We ran hybrid DFT (HSE06) on alpha-formamidinium tin iodide (space group Amm2, no. 38) and found that its high-frequency dielectric constant is 5.98, its refractive index is 2.44, its linear birefringence is 0.102, its normal-incidence reflectivity from ε∞ is 0.176 and its electronic polarisability is 38.3 Å³ per formula unit. When HC(NH2)2SnI3 (Amm2) is measured, the electronic permittivity is 8 (film, doped, Drude-Lorentz fit of mid-infrared reflectance near 1710 cm-1).
We ran hybrid DFT (HSE06) on CsFe2S3 (space group Cmcm, no. 63) and found that its high-frequency dielectric constant is 5.27, its refractive index is 2.30, its linear birefringence is 0.619, its normal-incidence reflectivity from ε∞ is 0.155 and its electronic polarisability is 20.9 Å³ per formula unit.
When BaY2MgO5 (space group Immm, no. 71) is calculated with hybrid DFT (HSE06), the high-frequency dielectric constant is 3.80, the refractive index is 1.95, the linear birefringence is 0.023, the normal-incidence reflectivity from ε∞ is 0.104 and the electronic polarisability is 14.3 Å³ per formula unit.
When Cd4TeSe3 (space group R3m, no. 160) is calculated with r²SCAN and r²SCAN+rVV10, the high-frequency dielectric constant is 6.95, the ionic dielectric constant is 3.34, the refractive index is 2.64, the linear birefringence is 0.018, the normal-incidence reflectivity from ε∞ is 0.202 and the electronic polarisability is 37.9 Å³ per formula unit.